DFT results

When Au2NbTa in Cmm2 is calculated with r2SCAN meta-GGA, the real part of the dielectric function at 633 nm is -2.5 and the ε2 at 633 nm is 22.
We ran r2SCAN meta-GGA on InMgSnY in Pmmm and found that its ε2 at 0.5 eV excluding the intraband (Drude) term is 44, its ε2 at 0.75 eV excluding the intraband (Drude) term is 27, its ε2 at 1 eV excluding the intraband (Drude) term is 25, its ε2 at 1.25 eV excluding the intraband (Drude) term is 23, its ε2 at 1.5 eV excluding the intraband (Drude) term is 33 and its ε2 at 2 eV excluding the intraband (Drude) term is 21.
When β-GaSe in P63/mmc is calculated with r2SCAN+rVV10, the vibrational Helmholtz energy A_vib at 50 K is 30 meV/atom, the vibrational Helmholtz energy A_vib at 100 K is 25 meV/atom, the vibrational Helmholtz energy A_vib at 200 K is 5 meV/atom, the vibrational Helmholtz energy A_vib at 298 K is -26 meV/atom, the vibrational Helmholtz energy A_vib at 600 K is -165 meV/atom and the vibrational Helmholtz energy A_vib at 1000 K is -409 meV/atom.
When rutile F2Mg is calculated with OFR2, the volume is 10.8 Å^3/atom. Experimentally, it has a volume of 10.87 Å³/atom (diffraction).